Calculated properties

r2SCAN+rVV10 gives V2O5 (space group C2/m) an upper limit of the phonon spectrum of 1103 cm^-1, a highest LO phonon frequency at Γ of 1100 cm^-1, a mean vibrational frequency of 425 cm^-1, a Debye temperature from the first moment of the phonon density of states of 814 K, a maximum phonon gap of 0 cm^-1 and a zero-point vibrational energy (ZPVE) of 79.0 meV per atom.
r²SCAN gives BaGe3 (space group P63/mmc) an upper limit of the phonon spectrum of 244 cm^-1, a mean vibrational frequency of 111 cm^-1, a Debye temperature from the first moment of the phonon density of states of 214 K, a maximum phonon gap of 50 cm^-1, a zero-point vibrational energy (ZPVE) of 20.7 meV per atom and a heat capacity per unit mass at constant volume and 298 K of 0.273 J/(g K). Experiment gives it a Debye temperature of 205 K (polycrystal, calorimetric, normal-state low-temperature heat capacity).